As measured, Fe3B (high-temperature, Ni3P type, I-4, Z = 8) is found to have a unit-cell volume of 322 Å³.
As measured, C5H3O2 (Fdd2, 160 atoms per cell, 293 K, diffraction) is found to have a unit-cell volume of 1720 Å³.
As measured, C4H4ON3F (P21/c, Z = 4, 150 K, diffraction) is found to have a unit-cell volume of 492 Å³.
C (diamond, Fd-3m, 8 atoms per cell) was studied experimentally, and its unit-cell volume equals 46 Å³.
La3GeI3 (I4132, Z = 8, diffraction) was studied experimentally, and its unit-cell volume equals 2000 Å³.
HgTl2SnS4 (tetragonal, I-42m, Z = 2) was studied experimentally, and its unit-cell volume equals 414 Å³.
As measured, C10H8CdClN3S (P-1, Z = 2, 293 K, diffraction) is found to have a unit-cell volume of 578 Å³.
C5H15P2O6N (P-1, Z = 2, 293 K, diffraction) was studied experimentally, and its unit-cell volume equals 517 Å³.
As measured, Cs2PdBr6 (K2PtCl6 type, Fm-3m, 36 atoms per cell) is found to have a unit-cell volume of 1200 Å³.
As measured, TlGaTe2 (I4/mcm, Z = 4, diffraction) is found to have a unit-cell volume of 488 Å³.
Cr2N (hexagonal, P-31m, 9 atoms per cell) was studied experimentally, and its unit-cell volume equals 90 Å³.
NiS (millerite, R3m, hexagonal axes, Z = 9) was studied experimentally, and its unit-cell volume equals 252 Å³.
C10H8BrN3O2 (P-1, 48 atoms per cell, 100 K, diffraction) was studied experimentally, and its unit-cell volume equals 519 Å³.
As measured, HfRe2 (MgZn2 type (C14), P63/mmc, Z = 4) is found to have a unit-cell volume of 205 Å³.
Co2TiAl (Fm-3m, 16 atoms per cell, 298 K) was studied experimentally, and its unit-cell volume equals 200 Å³.
SnC4H12S2Cl4 (P21/c, 46 atoms per cell, 173 K, diffraction) was studied experimentally, and its unit-cell volume equals 632 Å³.